In experiments on CuGaTe2 (I-42d), the linear thermal expansion coefficient is 6.9 10⁻⁶/K. At the DFT (PBEsol) level, chalcopyrite CuGaTe2 shows a lowest zone-center optical phonon frequency (negative if imaginary) of 54.98 cm-1, a mean linear expansion coefficient α at room temperature of 8.183 ppm/°C, a Grüneisen coefficient at a temperature of 300 K of 0.917, a heat capacity at room temperature under constant pressure of 96.48 J/(mol K) and an absolute entropy at 298.15 K of 161.04 J/(mol K).
At the DFT (PBEsol) level, cubic perovskite CsCaF3 shows a lowest zone-center optical phonon frequency (negative if imaginary) of 85.84 cm-1, a mean linear expansion coefficient α at room temperature of 16.57 ppm/°C, a Grüneisen coefficient at a temperature of 300 K of 1.288, a heat capacity at room temperature under constant pressure of 116.60 J/(mol K) and an absolute entropy at 298.15 K of 169.55 J/(mol K).
In experiments on LiGaTe2 (I-42d), the linear thermal expansion coefficient is 9.8 10⁻⁶/K (chalcopyrite, 303 to 563 K, variable-temperature powder XRD). According to PET-OMAD-S (machine-learned potential), chalcopyrite LiGaTe2 has a lowest zone-center optical phonon frequency (negative if imaginary) of 42.22 cm-1, a mean linear expansion coefficient α at room temperature of 16.67 ppm/°C, a Grüneisen coefficient at a temperature of 300 K of 1.054, a heat capacity at room temperature under constant pressure of 94.40 J/(mol K) and an absolute entropy at 298.15 K of 154.08 J/(mol K).
At the PET-OMAD-S (machine-learned potential) level, HfSTe (F-43m) shows a lowest zone-center optical phonon frequency (negative if imaginary) of 45.24 cm-1, a mean linear expansion coefficient α at room temperature of 12.33 ppm/°C, a Grüneisen coefficient at a temperature of 300 K of 0.939, a heat capacity at room temperature under constant pressure of 71.52 J/(mol K) and an absolute entropy at 298.15 K of 115.50 J/(mol K).
As measured, Mg (P63/mmc) has a linear thermal expansion coefficient of 25.7 10⁻⁶/K (hcp, 294 K), a linear thermal expansion coefficient of 25.4 10⁻⁶/K (hcp, single crystal, in the basal plane), a linear thermal expansion coefficient of 26 10⁻⁶/K (along c, 293 K), a Grüneisen parameter of 1.46 (293 K) and a heat capacity of 24.79 J/(mol K) (hcp, 293 K). According to DFT (PBEsol), hcp Mg has a lowest zone-center optical phonon frequency (negative if imaginary) of 126.4 cm-1, a mean linear expansion coefficient α at room temperature of 23.33 ppm/°C, an in-plane (⊥ c) coefficient of linear thermal expansion at room temperature of 20.71 ppm/°C, a linear thermal expansion coefficient parallel to the c axis at room temperature of 28.57 ppm/°C, a Grüneisen coefficient at a temperature of 300 K of 1.517 and a heat capacity at room temperature under constant pressure of 24.51 J/(mol K).
According to DFT (PBEsol), CuAu-ordered Al0.5Ga0.5As has a lowest zone-center optical phonon frequency (negative if imaginary) of 83.26 cm-1, a mean linear expansion coefficient α at room temperature of 4.875 ppm/°C, a Grüneisen coefficient at a temperature of 300 K of 0.627, a heat capacity at room temperature under constant pressure of 45.46 J/(mol K) and an absolute entropy at 298.15 K of 60.98 J/(mol K).
At the DFT (PBEsol) level, CaMg2Sb2 (P-3m1) shows a lowest zone-center optical phonon frequency (negative if imaginary) of 77.64 cm-1, a mean linear expansion coefficient α at room temperature of 14.33 ppm/°C, an in-plane (⊥ c) coefficient of linear thermal expansion at room temperature of 12.34 ppm/°C, a linear thermal expansion coefficient parallel to the c axis at room temperature of 18.31 ppm/°C, a Grüneisen coefficient at a temperature of 300 K of 1.293 and a heat capacity at room temperature under constant pressure of 120.20 J/(mol K).
According to DFT (PBEsol), BaAgSF (P4/nmm) has a lowest zone-center optical phonon frequency (negative if imaginary) of 49.55 cm-1, a mean linear expansion coefficient α at room temperature of 20.67 ppm/°C, a Grüneisen coefficient at a temperature of 300 K of 1.955, a heat capacity at room temperature under constant pressure of 98.04 J/(mol K) and an absolute entropy at 298.15 K of 150.60 J/(mol K).
In experiments on TiO2 (phase not stated), the linear thermal expansion coefficient is 7.1 10⁻⁶/K (293 K), the heat capacity is 55.48 J/(mol K) (298 K) and the standard entropy is 50.62 J/(mol K) (298 K). In experiments on TiO2 (rutile, P42/mnm), the Grüneisen parameter is 1.72 (298 K, thermal, from Hill average bulk modulus, ultrasonic pulse). According to PET-OMAD-S (machine-learned potential), baddeleyite-type TiO2 (P21/c) has a lowest zone-center optical phonon frequency (negative if imaginary) of 136.6 cm-1, a mean linear expansion coefficient α at room temperature of 7.566 ppm/°C, a Grüneisen coefficient at a temperature of 300 K of 1.417, a heat capacity at room temperature under constant pressure of 54.81 J/(mol K) and an absolute entropy at 298.15 K of 43.05 J/(mol K).
At the PET-OMAD-S (machine-learned potential) level, half-Heusler ScPtSb shows a lowest zone-center optical phonon frequency (negative if imaginary) of 152.4 cm-1, a mean linear expansion coefficient α at room temperature of 8.562 ppm/°C, a Grüneisen coefficient at a temperature of 300 K of 1.544, a heat capacity at room temperature under constant pressure of 71.79 J/(mol K) and an absolute entropy at 298.15 K of 105.51 J/(mol K).
According to PET-OMAD-S (machine-learned potential), Ti2VC3 (I4/mmm) has a lowest zone-center optical phonon frequency (negative if imaginary) of 232.2 cm-1, a mean linear expansion coefficient α at room temperature of 6.384 ppm/°C, a Grüneisen coefficient at a temperature of 300 K of 1.590, a heat capacity at room temperature under constant pressure of 105.00 J/(mol K) and an absolute entropy at 298.15 K of 84.54 J/(mol K).
At the DFT (PBEsol) level, HfNiGe (F-43m) shows a lowest zone-center optical phonon frequency (negative if imaginary) of 200.1 cm-1, a mean linear expansion coefficient α at room temperature of 7.629 ppm/°C, a Grüneisen coefficient at a temperature of 300 K of 1.521, a heat capacity at room temperature under constant pressure of 70.44 J/(mol K), an absolute entropy at 298.15 K of 91.23 J/(mol K) and a n_e − n_o of 0.000.
At the PET-OMAD-S (machine-learned potential) level, chalcopyrite AgAlS2 shows a lowest zone-center optical phonon frequency (negative if imaginary) of 35.30 cm-1, a mean linear expansion coefficient α at room temperature of 3.661 ppm/°C, a Grüneisen coefficient at a temperature of 300 K of 0.443, a heat capacity at room temperature under constant pressure of 88.12 J/(mol K) and an absolute entropy at 298.15 K of 126.44 J/(mol K).
Experimentally, AlN (P63mc) at ambient pressure has a linear thermal expansion coefficient of 3.04 10⁻⁶/K (in the basal plane, at 300 K), a linear thermal expansion coefficient of 2.227 10⁻⁶/K (along c, 300 K, handbook value) and a heat capacity of 30.2 J/(mol K) (ceramic, 300 K). Experimentally, AlN (hexagonal, P63mc) at ambient pressure has a linear thermal expansion coefficient of 4.6 10⁻⁶/K. At the DFT (PBEsol) level, wurtzite AlN (P6_3mc) (at 15 GPa) shows a lowest zone-center optical phonon frequency (negative if imaginary) of 234.8 cm-1, a mean linear expansion coefficient α at room temperature of 1.822 ppm/°C, an in-plane (⊥ c) coefficient of linear thermal expansion at room temperature of 2.194 ppm/°C, a linear thermal expansion coefficient parallel to the c axis at room temperature of 1.078 ppm/°C, a Grüneisen coefficient at a temperature of 300 K of 0.578 and a heat capacity at room temperature under constant pressure of 28.72 J/(mol K).
At the DFT (PBEsol) level, MoSiAs (P4/nmm) shows a lowest zone-center optical phonon frequency (negative if imaginary) of 128.7 cm-1, a mean linear expansion coefficient α at room temperature of 9.764 ppm/°C, a Grüneisen coefficient at a temperature of 300 K of 2.091, a heat capacity at room temperature under constant pressure of 69.15 J/(mol K) and an absolute entropy at 298.15 K of 86.13 J/(mol K).
At the DFT (PBEsol) level, pyrite-type RhSe2 (Pa-3) shows a lowest zone-center optical phonon frequency (negative if imaginary) of 60.53 cm-1, a mean linear expansion coefficient α at room temperature of 7.319 ppm/°C, a Grüneisen coefficient at a temperature of 300 K of 1.331, a heat capacity at room temperature under constant pressure of 72.84 J/(mol K) and an absolute entropy at 298.15 K of 100.86 J/(mol K).